monoclinic La₂BaF₈ (C2/m) was studied in r²SCAN, where its V/N equals 16.0 Å^3/atom.

Within AM05, tetragonal Ru₃WTi₄ (P4/mmm) is found to have a V/N of 14.4 Å^3/atom.

monoclinic W₂As₃ (C2/m) was studied in r²SCAN, where its V/N equals 17.5 Å^3/atom.

trigonal Pt₄VSi₅ (P3m1) (biaxially strained by +2.4% in the (0001) plane) was studied in r²SCAN, where its V/N equals 16.6 Å^3/atom.

Within GGA-PBEsol, tetragonal Ir₃Cr₂ (I4/mmm) is found to have a V/N of 13.0 Å^3/atom.

Within r²SCAN, La3Ir2Ga4 (C2/m) is found to have a V/N of 22.6 Å^3/atom.

Within r²SCAN, hexagonal Al₃CuTi₂ (P6̄m2) is found to have a V/N of 15.2 Å^3/atom.

Within HSE06+D3, zinc-blende CdSe (F-43m) is found to have a V/N of 27.7 Å^3/atom. Experiment gives CdSe (P63mc) a volume of 28.05 Å³/atom (diffraction).

Within r²SCAN+rVV10, Cs2HgZn2Br6 (P-1) is found to have a V/N of 36.7 Å^3/atom.

monoclinic ordered Hf₀.₅Zr₀.₅S₁.₂₅Te₀.₇₅ (Pm) (-2.4% axial strain in the [001] direction) was studied in rev-vdW-DF2, where its V/N equals 25.2 Å^3/atom.

tetragonal BiOBr (P4/nmm) was studied in r²SCAN+rVV10, where its V/N equals 20.9 Å^3/atom. When BiOBr (P4/nmm) is measured, the volume is 20.64 Å³/atom (diffraction).

hexagonal AlScSi (P6̄2m) was studied in r²SCAN, where its V/N equals 17.1 Å^3/atom.

Within r²SCAN, monoclinic BeYCsF₆ (P2₁/m) is found to have a V/N of 14.7 Å^3/atom.

cubic Al₁₂Nb (Im3̄) was studied in r²SCAN, where its V/N equals 17.1 Å^3/atom.

Y2Cu3Si (Fmmm) was studied in r²SCAN, where its V/N equals 18.4 Å^3/atom.

Within r²SCAN, hexagonal InTi₄C₂As (P6̄m2) is found to have a V/N of 14.2 Å^3/atom.

Within PET-MAD-S 1.6 (machine-learned potential), monoclinic NbCuO₃ (C2/m) (+1.5% axial strain in the [001] direction) is found to have a V/N of 13.8 Å^3/atom. Experiment gives unstrained NbCuO3 (C2/m) a volume of 13.54 Å³/atom (diffraction).

cubic AuRb₂I (Fm3̄m) was studied in GGA-PBEsol, where its V/N equals 37.4 Å^3/atom.

CuAu-ordered CuAlSe2 (P-4m2) was studied in r²SCAN+rVV10, where its V/N equals 21.3 Å^3/atom. Experiment gives CuAlSe2 (I-42d) a volume of 21.54 Å³/atom (diffraction).

orthorhombic SnSi₂O₆ (C222) (biaxially strained by +2.4% in the (001) plane) was studied in rigid-ion Morse (force field), where its V/N equals 17.0 Å^3/atom.

Within r²SCAN, ScZn11Al (C2/m) is found to have a V/N of 14.9 Å^3/atom.

hexagonal Hf₄SiN₃ (P6₃/mmc) was studied in r²SCAN, where its V/N equals 13.2 Å^3/atom.

hexagonal IrRuMg₄Ge₂ (P6̄m2) was studied in r²SCAN, where its V/N equals 17.4 Å^3/atom.

rhombohedral Mo₃C₂ (R3̄c) was studied in vdW-DF3-opt2, where its V/N equals 11.7 Å^3/atom.

monoclinic SrRhP₂O₈ (C2/m) was studied in r²SCAN, where its V/N equals 12.7 Å^3/atom.

Within r²SCAN+rVV10, cubic TmSb (Pm3̄m) is found to have a V/N of 25.9 Å^3/atom. Experimentally, TmSb (Fm-3m) has a volume of 29.65 Å³/atom (diffraction).

Within GGA-PBEsol, Ca2Ni2GaSn3 (Cm) (at 0.5 GPa) is found to have a V/N of 19.9 Å^3/atom.

Within GAM, cubic CoCa₈ (Fm3̄m) is found to have a V/N of 37.7 Å^3/atom.

Within MS-PBEl, cubic Mg₆W (Fm3̄m) is found to have a V/N of 22.1 Å^3/atom.

orthorhombic NaRb₂GeBr₅ (Cmc2₁) was studied in r²SCAN+rVV10, where its V/N equals 33.0 Å^3/atom.

tetragonal PtNi₃Fe₂ (P4/mmm) was studied in HSE (remark: doubtful: it relaxed to a cell whose proportions differ from the given one's by over 8%), where its V/N equals 12.4 Å^3/atom.

Within r²SCAN, monoclinic Fe₅As (C2/m) is found to have a V/N of 12.3 Å^3/atom.